Values from experiment

formula, source, unit cell volume
"BaSi6 (Cmcm, 28 atoms per cell, 293 K, diffraction)", experimental, "555.5 Å³, or 19.84 Å³ per atom"